Calculated properties

We ran r2SCAN on Mo5N4 [Cmmm] and found that its density is 8.48 g/cm³, its cohesive energy is 5.68 eV/atom and its states at Fermi level is 0.47 per eV per atom. We ran HSE06 with spin–orbit coupling on electrons as charge carriers in BaPt(SO4)2 [C2/m] and found that its Seebeck coefficient at 300 K (doping 1e+18 per cm³) is -730 μV/K, its Seebeck coefficient at 300 K (doping 1e+19 per cm³) is -532 μV/K, its Seebeck coefficient at 300 K (doping 1e+20 per cm³) is -332 μV/K and its Seebeck coefficient at 300 K (doping 1e+21 per cm³) is -122 μV/K. We ran r2SCAN on the (11-23) face of CaIr3Si7 [R-3c] (outermost layer Si, subsurface Si and 2 Si) and found that its work function is 4.69 eV. We ran r2SCAN on MgHfNiRh [F-43m] and found that its mean Bader basin volume (Mg) is 5.2 Å³, its mean Bader basin volume (Hf) is 13.7 Å³, its mean Bader basin volume (Ni) is 18.2 Å³ and its mean Bader basin volume (Rh) is 24.4 Å³. When a 2D sheet of NbSnS2Se2 [C2/m] (2 monolayers) is calculated with rev-vdW-DF2, the cleavage energy is 0.34 J/m2. We ran r2SCAN on NaNiAsO4 [R-3] and found that its largest spin moment on one atom is 1.689 μB. When a Pt(100)/TiB(210) stack, lattice match 2 is calculated with r2SCAN+rVV10, the work of separation is 5.62 J/m², the shortest distance across is 2.08 Å and the contact potential is 1.49 eV. When Fe3AlGe [R-3m] is calculated with r2SCAN, the net moment is 0.00 μB/atom. We ran BLYP+U+D3(BJ) on CuAg2C3N3SeS2 [Cm] (remark: doubtful: it includes the strain energy of another functional's geometry) and found that its energy of mixing from CuAg2C3N3S3 and CuAg2C3N3Se3 in the Cm structure is -0.630 meV/atom. We ran r2SCAN+rVV10 on a Mo(110)/InGaSb2(100) [zincblende (110)] stack (remark: this method failed a lab check: work of separation) and found that its work of separation is 2.41 J/m². We ran r2SCAN on Ga(SeH)Se [Cc] and found that its theoretical band gap is 2.33 eV. When Ni12GaB5 [Immm] is calculated with r2SCAN, the mean Bader basin volume (Ni) is 10.0 Å³, the mean Bader basin volume (Ga) is 10.9 Å³ and the mean Bader basin volume (B) is 6.8 Å³. When ZnMn2O4 [I41/amd] is calculated with r2SCAN+U and HSE06, the strongest infrared line is 505 cm-1, the strongest infrared line's intensity is 2635 km/mol, the total infrared intensity is 4568 km/mol and the highest polar longitudinal frequency is 727 cm-1. When Cu2Cr3HfSe8 [R-3m] is calculated with r2SCAN, the bulk modulus is 78 GPa. We ran a Pourbaix diagram (r2SCAN, with tabulated energies of ions and oxides) on Mg8Cd7GeSe8S8 [Cm] (pH: 7) and found that its driving force to decompose in water at pH 7 and 1.23 V is 3.75 eV per atom, its share of its atoms other than O and H that dissolve or leave as gas at pH 7 and 1.23 V is 100 % and its volume of the solids with oxygen that it turns into at pH 7 and 1.23 V, over its own is 0.0. We ran optPBE-vdW on the (11-20) face of ζ-Ti4N3 (4.5 Å thick film) and found that its density of states within about 0.2 eV of the Fermi level is 0.692 states/eV per atom.